Calculated properties

Crystal & Symmetry & System & Theory & Remark & Result & experimental value \\
\hline
CoTaZr & No. 70 & - & DFT (r2SCAN) & - & Zr 4d partial density of states at the Fermi level per eV per Zr atom 0.77; Ta 5d partial density of states at the Fermi level per eV per Ta atom 0.67; Co 3d partial density of states at the Fermi level per eV per Co atom 0.56 & - \\
Mg5CrAs4 & P-3m1 & - & r²SCAN+rVV10 & - & largest atom-resolved magnetic moment 3.65 Bohr magnetons; saturation magnetization 0.05 T; modulus of the electron spin polarization P(EF) 41 % & - \\
ordered Hf₀.₅Zr₀.₅O₂ & No. 7 & - & DFT (r2SCAN) & - & cell length a 5.134 Å; b 5.204 Å; c lattice constant 5.312 Å; calculated density 7.916 g/cm³; mean nearest-neighbour distance 2.081 Å; β (conventional cell) 99.43 deg & - \\
Li2Mg8Ni & C2/m & - & DFT (r2SCAN) & - & volume per atom 20 Å³/atom & - \\
BiPb₆Ca₃Sb₂ & No. 12 & at the lattice parameters of Ca₃In₆BiSb₂ & PET-OMat-S (machine-learned potential) & - & lowest Γ-point phonon frequency excluding acoustic modes (imaginary reported as negative) 31.57 cm-1 & - \\
AgGaSe₂O₈ & No. 12 & - & DFT (r2SCAN) & - & static relative permittivity 9 & - \\
GaSc₃Te₆ & No. 36 & tellurium vacancy, 8b site (0.16, 0.04, 0.3) & DD-RSH-CAM & further charges may be stable & (2+/+) defect level above the top of the valence band 0.94 eV; (2+/+) defect level below the bottom of the conduction band 0.11 eV; (+/0) defect level above the top of the valence band 1.02 eV; (+/0) defect level below the bottom of the conduction band 0.03 eV & - \\
GaAlN2 & P3m1 & - & B3LYP & - & ε∞ 4.58; lowest Γ-point optical vibrational wavenumber 197 cm-1; maximum phonon frequency ω_max at Γ (with NAC) 833 cm-1 & Al0.5Ga0.5N (alloy, P63mc): electronic permittivity 4.4 (film, in the basal plane, infrared ellipsometry) \\
AlInZn & No. 6 & - & DFT (r2SCAN) & - & interband ε2 at 3 eV 12; interband ε2 at 5 eV 2.0 & - \\
HfY₃N₄ & No. 65 & start: PBEsol & G0W0@PBEsol & - & excited-electron lifetime at 2 eV from one-shot GW on top of PBEsol 7.4 fs; electron inelastic mean free path at 2 eV (G0W0 on top of PBEsol) 5.6 nm; hole lifetime at 2 eV (G0W0 on PBEsol) 26.8 fs; hole inelastic mean free path at 2 eV (G0W0 on top of PBEsol) 11.0 nm; electron inelastic mean free path at 5 eV (G0W0 on top of PBEsol) 1.4 nm & - \\
ordered Ga₀.₅Al₀.₅P & No. 115 & silicon at the aluminum position, at the chemical potential limit most favorable to the defect & r²SCAN with HSE06 band edges & - & ΔEf(q = +1) with the Fermi energy at the VBM -1.13 eV; ΔEf(q = 0) with the Fermi energy at the VBM 1.09 eV; ΔEf(q = -1) with the Fermi energy at the VBM 3.87 eV & - \\
U₂MgCa₃N₆ & No. 12 & - & DFT (r2SCAN) & - & energy above hull (E_hull) 41 meV atom⁻¹; cohesive energy 5.45 eV atom⁻¹; calculated density 6.82 g/cm³; E_form (SOC) -1.506 eV atom⁻¹ & - \\
Zn₄PbS₄Te & No. 160 & at the lattice parameters of CdZn₄S₄Te & DFT (r2SCAN) & - & lowest Γ-point phonon frequency excluding acoustic modes (imaginary reported as negative) -36.91 cm-1 & - \\
Mo₇Mn & No. 123 & ε_biax = +1.6% in the (100) plane, all other strains zero & PBEsol+DMFT & - & maximum dynamically screened moment of a d shell in the paramagnetic state 1.815 Bohr magnetons; max. instantaneous d moment 2.648 Bohr magnetons; quasiparticle mass renormalisation 2.131 & - \\
Ga₃Ir & No. 136 & - & DFT (r2SCAN) & - & average electron effective mass 0.51 m₀ & - \\
Sn₂PtNiTi₂ & No. 6 & - & DFT (r2SCAN) & - & modulus of elasticity in shear 67.6 GPa; E 175 GPa; Poisson's ratio 0.30; calculated density 8.78 g/cm³; bulk modulus B 143 GPa; universal anisotropic index 0.02 & - \\
film of IrO₂ on AlGaN₂(000-1) & - & - & DFT (r2SCAN) & - & interfacial energy per unit area (γ_int) -2.16 J/m2 & - \\
Pt₂Sc₅ & No. 72 & - & DFT (r2SCAN) & - & net magnetic moment μ 0.0 Bohr magnetons per atom & - \\
YbRu2P2 & I4/mmm & - & DFT (r2SCAN) & - & average phonon frequency of the Yb atoms 92 cm-1; average phonon frequency of the Ru atoms 199 cm-1; average phonon frequency of the P atoms 324 cm-1 & - \\
AlNb₄C₃ MAX phase & - & Cu in dilute solid solution & DFT (r2SCAN) & it replaces Al & dissolution enthalpy under solute-saturated conditions 0.80 eV; volume change -1.8 Å³ per solute atom & - \\
RuV₃ & No. 63 & - & DFT (r2SCAN) & - & calculated band gap 0.0 eV & - \\
V₃Mg₂S₅ & No. 164 & - & DFT (r2SCAN) & - & net magnetic moment μ 0.0 Bohr magnetons per atom & - \\
Bi₂SrO₆ & No. 162 & bismuth-on-strontium antisite, Δμ from equilibrium with the host's decomposition products & r²SCAN with HSE06 band edges & - & ΔEf(q = +1) with the Fermi energy at the VBM -1.84 eV; ΔEf(q = 0) with the Fermi energy at the VBM 0.88 eV & - \\
Hg₂Li₂Fr₂Te₃Se & No. 5 & - & r²SCAN+D3(BJ) & doubtful: it includes the strain energy of another functional's geometry & formation energy -0.9 eV atom⁻¹ & - \\
SnLa₃Si & No. 65 & - & DFT (r2SCAN) & - & fractional change in magnetic moment per fractional change in volume 1.48; bulk modulus B 53.0 GPa & - \\
Co₄Zr₃As₄ & No. 6 & - & DFT (r2SCAN) & - & minimum Co–As interatomic distance 2.32 Å; minimum Zr–As interatomic distance 2.66 Å; minimum Zr–Co interatomic distance 2.72 Å & - \\
Ga₂Ge₂O₇ & No. 12 & - & DFT (r2SCAN) & - & hole eff. mass (37° from a) 1.5 m₀; hole effective mass along b 2.9 m₀; mh* (37° from c*) 4.6 m₀ & - \\
PbO & No. 225 & at the lattice parameters of BaO & DFT (LDA) & - & calculated band gap 0.0 eV & unstrained PbO (phase not stated): band gap 2.8 eV \\
InAu₅La & No. 119 & - & DFT (r2SCAN) & - & calculated band gap 0.0 eV & - \\
scheelite-type WBaO₄ & No. 88 & chlorine at the oxygen position, at the chemical potential limit most favorable to the defect & r²SCAN with HSE06 band edges & - & ΔEf(q = 0) with the Fermi energy at the VBM 2.17 eV; ΔEf(q = -1) with the Fermi energy at the VBM 7.50 eV & - \\
Co₂N & No. 58 & (001) plane strained biaxially by +1.6% & DFT (r2SCAN) & - & volume per atom 9 Å³/atom & unstrained Co2N (Pnnm): volume 9.52 Å³/atom (diffraction) \\
SiSn & P63mc & -1% biaxial strain in the (0001) plane & DFT (r2SCAN) & - & lowest Γ-point phonon frequency excluding acoustic modes (imaginary reported as negative) 30.25 cm-1 & - \\